Within r²SCAN+rVV10, triclinic AuTeCl8 (space group P-1) is found to have an EFG Vzz (Te) of -22.9 ×10²¹ V/m² and a Te quadrupolar asymmetry parameter ηQ of 0.09.
monoclinic Ca8Rh2In (space group C2) was studied in DFT-r2SCAN, where its N(EF) equals 0.66 per eV per atom.
Within DFT-PBEsol, corundum-type In2O3 (space group R-3c) (-0.75% biaxial strain in the (11-20) plane) is found to have a lowest Γ-point phonon frequency excluding acoustic modes (imaginary reported as negative) of 122.9 cm⁻¹.
Within DFT-r2SCAN, La3Ag2 (space group I4/mmm) is found to have an enthalpy of formation of -0.21 eV/atom.
Within r²SCAN+rVV10, monoclinic Mo2Te3Se (space group Pm) is found to have an EFG Vzz (Se) of -9.27 ×10²¹ V/m² and a Se quadrupolar asymmetry parameter ηQ of 0.09.
tetragonal Li8BaAg4 (space group I4/mmm) was studied in DFT-r2SCAN, where its optical absorption per unit volume of a small spherical particle in water between 400 and 700 nm equals 49 μm²/μm³ and its optical absorption per unit volume of a small spherical particle in water between 700 and 1350 nm equals 2.7 μm²/μm³.
iridarsenite (IrAs2) (space group P21/c) was studied in r²SCAN+D4, where its enthalpy of formation equals -0.57 eV/atom.
monoclinic K2Ni2PuS4 (space group C2/m) was studied in DFT-r2SCAN, where its mean energy of the filled plutonium 5f states measured from the Fermi level equals -1.08 eV, its S 3p electron count per atom (filled states) equals 4.8 and its mean energy of the filled sulfur 3p states measured from the Fermi level equals -3.69 eV.
cubic LaFe4P12 (space group Im-3) was studied in r²SCAN+DMFT at 600 K with a fixed double counting, paramagnetic, where its energy gap from paramagnetic DMFT equals 0.0 eV, its mass renormalisation factor within DMFT equals 1.16 and its instantaneous local moment from dynamical mean-field theory equals 1.518 μ_B. Experiment gives LaFe4P12 (Im-3) a band gap of 0 eV (a metal, no gap).
triclinic Na2CuRhF8 (space group P-1) was studied in DFT-HSE06, where its magnitude of the largest Cu magnetic moment within atomic spheres equals 0.80 μ_B and its magnitude of the largest Rh magnetic moment within atomic spheres equals 0.61 μ_B.
Am3SbO3 (space group C2/m) was studied in DFT-r2SCAN, where its DOS at EF with SOC equals 0.76 per eV per atom.
Within DFT-r2SCAN, Mg2HfPd9 (space group P4/mmm) is found to have a volume of 15.4 Å^3/atom.
Within r²SCAN+rVV10, triclinic C11H14N2OS (space group P-1) is found to have a ΔE_hull of 132 meV per atom, an atomisation energy per atom of 4.75 eV/atom and a theoretical density of 1.38 g/cm³.
monoclinic ZnVO3 (space group C2/c) (spins alternating (001) planes) was studied in DFT-HSE06, where its total magnetic moment per atom equals 0.00 μ_B/atom.
trigonal PdPt3Cu2 (space group P-3m1) was studied in DFT-r2SCAN, where its saturation magnetization equals 0.074 T and its degree of spin polarisation at the Fermi energy equals -23 %.
orthorhombic La2MoC2 (space group Pnma) was studied in DFT-r2SCAN, where its EFG Vzz (Mo) equals 19.9 ×10²¹ V/m², its Mo quadrupolar asymmetry parameter ηQ equals 0.87, its magnitude of e²qQ/h at the Mo site equals 10.6 MHz and its highest-frequency Mo NQR line equals 2.86 MHz.
Rb2ThSi3O9 (space group P63/m) was studied in DFT-r2SCAN, where its EFG Vzz (Rb) equals 5.63 ×10²¹ V/m², its Rb quadrupolar asymmetry parameter ηQ equals 0.00, its magnitude of e²qQ/h at the Rb site equals 18.2 MHz, its highest-frequency Rb NQR line equals 9.08 MHz, its EFG Vzz (Th) equals 1.08 ×10²¹ V/m² and its Th quadrupolar asymmetry parameter ηQ equals 0.00.
A F substitutional on S in tetragonal Zn3P2S8 (space group P-4n2) (site 8i at 0.03 0.24 0.37) was studied in r²SCAN with HSE06 band edges, where its ε(-/+) − Ev equals 1.89 eV and its Ec − ε(-/+) equals 1.57 eV.
monoclinic C18H24Br4I2S8 (space group C2/m) was studied in r²SCAN+rVV10, where its me* (3° from c*) equals 2.1 m0, its electron effective mass along [010] equals 7.1 m0 and its electron effective mass in a direction tilted 3 degrees from the a axis equals 14 m0.
Within r²SCAN+rVV10, rhombohedral Cd3ZnBr8 (space group R-3m) is found to have a ΔE_hull of 18 meV per atom, an atomisation energy per atom of 2.48 eV/atom and a theoretical density of 5.17 g/cm³.
Within DFT-r2SCAN, La14InAl (space group P4/mmm) is found to have a minimum La–Al interatomic distance of 3.57 angstrom, a minimum La–La interatomic distance of 3.59 angstrom and a minimum La–In interatomic distance of 3.62 angstrom.
NiScAlO4 (space group Imma) was studied in DFT-HSE06, where its calculated minimum vertical gap between the valence and conduction bands equals 4.90 eV.
LaAgSnSe3 (space group Cmcm) was studied in r²SCAN+rVV10, where its VB1–VB2 splitting equals 0.00 eV.
Within DFT-HSE06, the complex formed by a C substitutional on O and a C substitutional on O in α-Al2O3 (space group R-3c) (remark: C_O–C_O(+8) may not be converged; the host may rearrange around C_O–C_O(+8); C_O(+4) may not be converged; a level of C_O–C_O may be missing) is found to have a binding energy (> 0 is attractive) for C(O)^{4+} + C(O)^{4+} → (C(O)-C(O))^{8+} of -2.13 eV.